Within r2SCAN+rVV10, HgCuTlTe2 (Pnma, No. 62) is found to have a volume of 29 Å³/atom.

GeSi5P4 (C2/m) was studied in r2SCAN, where its volume equals 22 Å³/atom.

DyPtGe (Pnma) was studied in r2SCAN, where its volume equals 19 Å³/atom. In experiments on DyPtGe (Pnma), the volume is 19.21 Å³/atom (diffraction).

Within r2SCAN+rVV10, BeFe2Ti3Ge3 (Pmmn, No. 59) is found to have a volume of 14 Å³/atom.